DFT results

According to r²SCAN, Pd8In2Se in P4/mmm has a Drude plasma frequency of 3.0 eV, a square root of the mean-square Fermi velocity of 0.44 ×10⁶ m/s, a logarithmic moment ωln of the Eliashberg function of 12 meV, an Allen–Dynes root-mean-square phonon frequency ω2 of 15 meV, an EPC constant λ × second moment of the phonon energy ⟨ω²⟩ of 43 meV² and a phonon energy at which the cumulative electron-phonon coupling λ(ω) reaches half its total of 12 meV. According to r²SCAN, Ag1 Ti2 in I4/mmm, No. 139 has a Drude plasma frequency of 4.0 eV, a square root of the mean-square Fermi velocity of 0.45 ×10⁶ m/s, a N_↑(EF) + N_↓(EF) of 0.52 per eV per atom, a total e–ph coupling constant of 0.30, a transport electron-phonon coupling constant of 0.31 and a phonon energy at 50% of the integrated transport EPC strength λtr of 16 meV. At the PBEsol + SOC level, Bi3 O2 Sr7 in I4/mmm, No. 139 shows a Drude plasma frequency of 1.9 eV, a square root of the mean-square Fermi velocity of 0.34 ×10⁶ m/s, a N_↑(EF) + N_↓(EF) of 0.37 per eV per atom, a total e–ph coupling constant of 0.28, a transport electron-phonon coupling constant of 0.31 and a phonon energy at 50% of the integrated transport EPC strength λtr of 9.1 meV. According to PBEsol + SOC, Au1 La1 Mg2 Sn1 in I4mm, No. 107 has a Drude plasma frequency of 3.2 eV, a square root of the mean-square Fermi velocity of 0.47 ×10⁶ m/s, a N_↑(EF) + N_↓(EF) of 0.43 per eV per atom, a total e–ph coupling constant of 0.32, a transport electron-phonon coupling constant of 0.29 and a phonon energy at 50% of the integrated transport EPC strength λtr of 8.2 meV. In experiments on Au0.5Ag0.5 (alloy, Fm-3m), the plasma energy is 9.02 eV (film, Drude term of a Drude plus two-critical-point model). At the PBEsol + SOC level, L10 AgAu in P4/mmm, No. 123 shows a Drude plasma frequency of 8.0 eV, a square root of the mean-square Fermi velocity of 1.23 ×10⁶ m/s, a N_↑(EF) + N_↓(EF) of 0.28 per eV per atom, a total e–ph coupling constant of 0.16, a transport electron-phonon coupling constant of 0.15 and a phonon energy at 50% of the integrated transport EPC strength λtr of 11 meV. At the r²SCAN level, D022 NbGa3 shows a Drude plasma frequency of 2.1 eV, a square root of the mean-square Fermi velocity of 0.41 ×10⁶ m/s, a N_↑(EF) + N_↓(EF) of 0.16 per eV per atom, a total e–ph coupling constant of 0.11, a transport electron-phonon coupling constant of 0.11 and a phonon energy at 50% of the integrated transport EPC strength λtr of 24 meV. At the r²SCAN level, NiSbSe in P213 shows a Drude plasma frequency of 2.9 eV, a square root of the mean-square Fermi velocity of 0.34 ×10⁶ m/s, a logarithmic moment ωln of the Eliashberg function of 16 meV, an Allen–Dynes root-mean-square phonon frequency ω2 of 19 meV, an EPC constant λ × second moment of the phonon energy ⟨ω²⟩ of 94 meV² and a phonon energy at which the cumulative electron-phonon coupling λ(ω) reaches half its total of 17 meV. According to r²SCAN, Ga12 Pt1 Tb4 in Im-3m, No. 229 has a Drude plasma frequency of 3.5 eV, a square root of the mean-square Fermi velocity of 0.67 ×10⁶ m/s, a logarithmic moment ωln of the Eliashberg function of 13 meV, an Allen–Dynes root-mean-square phonon frequency ω2 of 16 meV, an EPC constant λ × second moment of the phonon energy ⟨ω²⟩ of 74 meV² and a phonon energy at which the cumulative electron-phonon coupling λ(ω) reaches half its total of 14 meV. According to r²SCAN, Ca2RhAgN in P4/mmm has a Drude plasma frequency of 4.7 eV, a square root of the mean-square Fermi velocity of 0.64 ×10⁶ m/s, a N_↑(EF) + N_↓(EF) of 0.39 per eV per atom, a total e–ph coupling constant of 0.18, a transport electron-phonon coupling constant of 0.19 and a phonon energy at 50% of the integrated transport EPC strength λtr of 18 meV. According to PBEsol + SOC, A15 V3Ir has a Drude plasma frequency of 3.7 eV, a square root of the mean-square Fermi velocity of 0.34 ×10⁶ m/s, a logarithmic moment ωln of the Eliashberg function of 25 meV, an Allen–Dynes root-mean-square phonon frequency ω2 of 28 meV, an EPC constant λ × second moment of the phonon energy ⟨ω²⟩ of 260 meV² and a phonon energy at which the cumulative electron-phonon coupling λ(ω) reaches half its total of 28 meV. According to r²SCAN, Ba1 In1 in Cmcm, No. 63 has a plasma energy ħω_p along a of 1.9 eV, a plasma frequency along the b axis of 1.9 eV and a c-axis plasma frequency of 2.1 eV. At the r²SCAN level, Cu1 Mg2 in Fddd, No. 70 shows a Drude plasma frequency of 5.7 eV, a square root of the mean-square Fermi velocity of 0.90 ×10⁶ m/s, a logarithmic moment ωln of the Eliashberg function of 18 meV, an Allen–Dynes root-mean-square phonon frequency ω2 of 23 meV, an EPC constant λ × second moment of the phonon energy ⟨ω²⟩ of 98 meV² and a phonon energy at which the cumulative electron-phonon coupling λ(ω) reaches half its total of 19 meV. At the r²SCAN level, L12 ScPd3 in Pm-3m shows a Drude plasma frequency of 4.9 eV, a square root of the mean-square Fermi velocity of 0.48 ×10⁶ m/s, a logarithmic moment ωln of the Eliashberg function of 13 meV, an Allen–Dynes root-mean-square phonon frequency ω2 of 16 meV, an EPC constant λ × second moment of the phonon energy ⟨ω²⟩ of 61 meV² and a phonon energy at which the cumulative electron-phonon coupling λ(ω) reaches half its total of 14 meV. According to PBEsol + SOC, Nb3Ir in Pm-3n has a Drude plasma frequency of 3.8 eV, a square root of the mean-square Fermi velocity of 0.33 ×10⁶ m/s, a logarithmic moment ωln of the Eliashberg function of 18 meV, an Allen–Dynes root-mean-square phonon frequency ω2 of 20 meV, an EPC constant λ × second moment of the phonon energy ⟨ω²⟩ of 310 meV² and a phonon energy at which the cumulative electron-phonon coupling λ(ω) reaches half its total of 18 meV. According to r²SCAN, Al1 C1 Zr3 in Cmcm, No. 63 has a Drude plasma frequency of 3.8 eV, a square root of the mean-square Fermi velocity of 0.39 ×10⁶ m/s, a N_↑(EF) + N_↓(EF) of 0.64 per eV per atom, a total e–ph coupling constant of 0.41, a transport electron-phonon coupling constant of 0.50 and a phonon energy at 50% of the integrated transport EPC strength λtr of 20 meV. At the r²SCAN level, HfPdPtAu in I-4m2 shows a plasma energy ħω_p along a of 4.4 eV and a c-axis plasma frequency of 5.5 eV. At the r²SCAN level, Dy1 Zn12 in I4/mmm, No. 139 shows a Drude plasma frequency of 5.9 eV, a square root of the mean-square Fermi velocity of 1.08 ×10⁶ m/s, a N_↑(EF) + N_↓(EF) of 0.17 per eV per atom, a total e–ph coupling constant of 0.28, a transport electron-phonon coupling constant of 0.30 and a phonon energy at 50% of the integrated transport EPC strength λtr of 12 meV. At the r²SCAN level, As2 Ca1 Pd2 in I4/mmm, No. 139 shows a plasma energy ħω_p along a of 4.4 eV and a c-axis plasma frequency of 5.9 eV. According to r²SCAN, Al2 Ba3 Si2 in Immm, No. 71 has a plasma energy ħω_p along a of 3.0 eV, a plasma frequency along the b axis of 2.0 eV and a c-axis plasma frequency of 0.62 eV. At the r²SCAN level, Nb3 S6 Sn1 in P6_322, No. 182 shows a Drude plasma frequency of 2.3 eV, a square root of the mean-square Fermi velocity of 0.38 ×10⁶ m/s, a N_↑(EF) + N_↓(EF) of 0.29 per eV per atom, a total e–ph coupling constant of 0.38, a transport electron-phonon coupling constant of 0.35 and a phonon energy at 50% of the integrated transport EPC strength λtr of 20 meV. According to PBEsol + SOC, Au2 Nb3 in I4/mmm, No. 139 has a Drude plasma frequency of 4.3 eV, a square root of the mean-square Fermi velocity of 0.42 ×10⁶ m/s, a N_↑(EF) + N_↓(EF) of 0.69 per eV per atom, a total e–ph coupling constant of 0.48, a transport electron-phonon coupling constant of 0.46 and a phonon energy at 50% of the integrated transport EPC strength λtr of 19 meV. According to r²SCAN, Co1 Ni1 Si4 in P4/mmm, No. 123 has a Drude plasma frequency of 5.8 eV, a square root of the mean-square Fermi velocity of 0.98 ×10⁶ m/s, a logarithmic moment ωln of the Eliashberg function of 29 meV, an Allen–Dynes root-mean-square phonon frequency ω2 of 36 meV, an EPC constant λ × second moment of the phonon energy ⟨ω²⟩ of 290 meV² and a phonon energy at which the cumulative electron-phonon coupling λ(ω) reaches half its total of 38 meV. According to PBEsol + SOC, ThPt in Cmcm has a Drude plasma frequency of 4.6 eV, a square root of the mean-square Fermi velocity of 0.55 ×10⁶ m/s, a logarithmic moment ωln of the Eliashberg function of 8.0 meV, an Allen–Dynes root-mean-square phonon frequency ω2 of 9.6 meV, an EPC constant λ × second moment of the phonon energy ⟨ω²⟩ of 33 meV² and a phonon energy at which the cumulative electron-phonon coupling λ(ω) reaches half its total of 8.7 meV. According to PBEsol + SOC, SrZnBi2 in I4/mmm has a plasma energy ħω_p along a of 2.0 eV and a c-axis plasma frequency of 1.1 eV. At the r²SCAN level, ErNiAl4 in Cmcm shows a plasma energy ħω_p along a of 5.3 eV, a plasma frequency along the b axis of 2.9 eV and a c-axis plasma frequency of 4.8 eV. According to r²SCAN, NiAs-type CuSn in P63/mmc has a Drude plasma frequency of 8.3 eV, a square root of the mean-square Fermi velocity of 1.25 ×10⁶ m/s, a N_↑(EF) + N_↓(EF) of 0.31 per eV per atom, a total e–ph coupling constant of 0.35, a transport electron-phonon coupling constant of 0.35 and a phonon energy at 50% of the integrated transport EPC strength λtr of 12 meV. At the r²SCAN level, Ag1 Hf2 in I4/mmm, No. 139 shows a Drude plasma frequency of 3.7 eV, a square root of the mean-square Fermi velocity of 0.53 ×10⁶ m/s, a N_↑(EF) + N_↓(EF) of 0.37 per eV per atom, a total e–ph coupling constant of 0.20, a transport electron-phonon coupling constant of 0.20 and a phonon energy at 50% of the integrated transport EPC strength λtr of 11 meV. According to PBEsol + SOC, C4 Ta3 Zr1 in Pm-3m, No. 221 has a Drude plasma frequency of 7.1 eV, a square root of the mean-square Fermi velocity of 0.85 ×10⁶ m/s, a N_↑(EF) + N_↓(EF) of 0.30 per eV per atom, a total e–ph coupling constant of 0.67, a transport electron-phonon coupling constant of 0.86 and a phonon energy at 50% of the integrated transport EPC strength λtr of 17 meV. According to r²SCAN, SrPtSb in P-6m2 has a plasma energy ħω_p along a of 5.5 eV and a c-axis plasma frequency of 2.9 eV. At the r²SCAN level, Pd1 Pt2 Zn3 in P4/mmm, No. 123 shows a Drude plasma frequency of 7.3 eV, a square root of the mean-square Fermi velocity of 1.18 ×10⁶ m/s, a N_↑(EF) + N_↓(EF) of 0.20 per eV per atom, a total e–ph coupling constant of 0.16, a transport electron-phonon coupling constant of 0.17 and a phonon energy at 50% of the integrated transport EPC strength λtr of 12 meV. At the r²SCAN level, NiIr2 in Immm shows a Drude plasma frequency of 6.3 eV, a square root of the mean-square Fermi velocity of 0.45 ×10⁶ m/s, a N_↑(EF) + N_↓(EF) of 0.99 per eV per atom, a total e–ph coupling constant of 0.37, a transport electron-phonon coupling constant of 0.39 and a phonon energy at 50% of the integrated transport EPC strength λtr of 19 meV. According to r²SCAN, Al1 La1 Si2 in P-3m1, No. 164 has a plasma energy ħω_p along a of 4.5 eV and a c-axis plasma frequency of 1.5 eV.